1. Ti2NiPt2CuAl2 in P-4m2, tetragonal: r2SCAN EFG Vzz (Ti) 0.29 ×10²¹ V/m², EFG asymmetry parameter η at the Ti site 0.93, Ti quadrupolar coupling magnitude 1.70 MHz, highest Ti NQR frequency 0.331 MHz, EFG Vzz (Ni) 2.34 ×10²¹ V/m², EFG asymmetry parameter η at the Ni site 0.00
2. Ca2La4Hf2ON in I4/mmm, tetragonal: HSE06 DOS within ~0.2 eV of EF 0.876 states/eV per atom
3. C8H6CrS4 in P-1, triclinic: r2SCAN+rVV10 formation energy 0.3 eV/atom
4. Cu2Te2Se5 in C2/m, monoclinic: HSE06 calculated electronic band gap Eg with SOC included 0.00 eV
5. VFeF6 in R-3, rhombohedral: HSE06 lowest ω_opt(Γ) (< 0 if imaginary) 84.42 1/cm
6. GdPt5Sb in R-3: r2SCAN (remark: the magnetic order is undecided) magnetic moment 1.0 μB/atom
7. Rb3CeBr6 in P21/c, monoclinic: r2SCAN+U mean net atomic charge of Rb from Bader analysis 0.86 e, mean net atomic charge of Ce from Bader analysis 2.00 e, mean net atomic charge of Br from Bader analysis -0.77 e
8. NaPdIO6 in P312, trigonal: r2SCAN average QTAIM atomic volume of Na 8.6 Å³, average QTAIM atomic volume of Pd 11.1 Å³, average QTAIM atomic volume of I 8.8 Å³, average QTAIM atomic volume of O 14.7 Å³
9. SrCoZnP in P4/nmm, tetragonal: r2SCAN+rVV10 mean net atomic charge of Sr from Bader analysis 1.33 e, mean net atomic charge of Co from Bader analysis 0.08 e, mean net atomic charge of Zn from Bader analysis -0.44 e, mean net atomic charge of P from Bader analysis -0.97 e
10. Ta2PdSe2S4 in C2/m, monoclinic: r2SCAN+rVV10 L* (CIELAB colour) 66, colour parameter a* 0.00, b* value -2, C*ab 2
11. Ca3Ga3As4 in P21/m, monoclinic: r2SCAN formation energy -0.9 eV/atom
12. Ir6Sn5Bi in P31m: r2SCAN average volume per atom 20 Å3/atom
13. V2Te2O7F2 in P-1: r2SCAN+U+rVV10 maximum phonon frequency 1025 1/cm, highest longitudinal-optic mode frequency at the Brillouin zone centre 1025 1/cm, mean vibrational frequency 366 1/cm, TD derived from the average phonon frequency 702 K, maximum phonon gap width Δω_max 142 1/cm, phonon zero-point energy EZP 68.1 meV/atom
14. Pd2AuGa4 in C2/m, monoclinic: r2SCAN worst-axis ρ0λ 19.7 ×10⁻¹⁶ Ω m²
15. CsRbTlAlS4 in C2, Be on Al's site: r2SCAN, against HSE06's band edges depth of the donor charge transition level from the CBM 1.59 eV, acceptor ionization energy 1.45 eV, depth of the deepest CTL from the closest band edge 1.45 eV
16. Y2Co4GaGe3 in P-4m2, In substituting for Ga, 1 in 4: HSE06 substitutional energy 1.1 eV
17. AgCd2CoF8 in Cmmm, orthorhombic: r2SCAN+U EFG Vzz (Ag) 11.1 ×10²¹ V/m², EFG asymmetry parameter η at the Ag site 0.12, EFG Vzz (Cd) 4.95 ×10²¹ V/m², EFG asymmetry parameter η at the Cd site 0.12, EFG Vzz (Co) -11.3 ×10²¹ V/m², EFG asymmetry parameter η at the Co site 0.94
18. NaNp2Br8 in P-1, triclinic: r2SCAN+rVV10 E_above_hull 39 meV/atom, atomization energy per atom 3.81 eV/atom, mass per unit volume 5.28 g/cm^3, ΔEf with SOC -1.709 eV/atom
19. CdAlSbTe in Pmn21: r2SCAN+rVV10 mass per unit volume 5.11 g/cm^3, energy relative to the most stable decomposition products 6 meV/atom, atomization energy per atom 2.96 eV/atom
20. Co8Si in I4/mmm, tetragonal: r2SCAN mass per unit volume 8.50 g/cm^3, atomization energy per atom 4.75 eV/atom, total DOS at the Fermi energy 0.61 per eV per atom
21. LaYPd6 in P4/mmm, tetragonal: r2SCAN plasma frequency ωp 4.22 eV, root-mean-square Fermi velocity 6.93 ×10⁵ m/s, ρ0 × λ 19.8 ×10⁻¹⁶ Ω m², lowest plasma frequency ωp 4.14 eV, largest principal plasma frequency 4.38 eV, ρλ product along the best axis 19.4 ×10⁻¹⁶ Ω m²
22. B11 TiCu, 300 K: r2SCAN median free path ℓ of the phonons that carry heat 16 nm, median group velocity of heat-carrying phonons 2.7 km/s, median relaxation time of heat-carrying phonons 5.7 ps
23. Al2GeO4 in Ama2: r2SCAN average volume per atom 14 Å3/atom
24. Ga4TiO8 in C2/m, monoclinic, N_O, 4i site at (0.35, 0, 0.54), under the growth conditions most favorable for the defect: r2SCAN with HSE06 band edges formation energy in the +1 charge state with the Fermi level at the valence band maximum 1.56 eV, formation energy in the 0 charge state with the Fermi level at the valence band maximum 2.77 eV, formation energy in the -1 charge state with the Fermi level at the valence band maximum 4.37 eV
25. Cs(C2HO4)(C2H2O4)·2H2O in P-1: r2SCAN+rVV10 C11 27.3 GPa, C12 16.0 GPa, C13 16.3 GPa, C22 50.9 GPa, C23 22.9 GPa, C33 49.1 GPa
26. Sc2CoIr in P4/mmm: r2SCAN C11 237 GPa, C12 89.2 GPa, C13 88.3 GPa, C33 252 GPa, C44 77.7 GPa, C66 67.8 GPa
27. Sc5MgIr4 in P4/mmm: r2SCAN 450 nm reflectance 35 %, 550 nm reflectance 50 %, 633 nm reflectance 61 %, 650 nm reflectance 62 %
28. brownmillerite Ba2In2O5, +2% uniaxial deformation along [010]: HSE06 calculated minimum direct band gap 2.204 eV; vs lab value: Ba2In2O5 (Ima2): optical gap 2.94 eV (at an unstated temperature, by diffuse reflectance spectroscopy, on a polycrystal)
29. NiPt6Cu in P4/mmm, tetragonal: r2SCAN calculated Eg 0.0 eV
30. ilmenite NiTiO3 in R-3, rhombohedral: HSE06 (remark: the highest of several in any direction) ωLO(q → 0) 794 1/cm
31. KNaO in P4/nmm, tetragonal, electrons: r2SCAN with spin–orbit coupling thermoelectric power at 300 K and a carrier density of 1e+18 cm⁻³ -370 μV K⁻¹, thermoelectric power at 300 K and a carrier density of 1e+19 cm⁻³ -183 μV K⁻¹, thermoelectric power at 300 K and a carrier density of 1e+20 cm⁻³ -54 μV K⁻¹
32. Mg3Pd in Cmcm, orthorhombic: r2SCAN mean net atomic charge of Mg from Bader analysis 1.28 e, mean net atomic charge of Pd from Bader analysis -3.84 e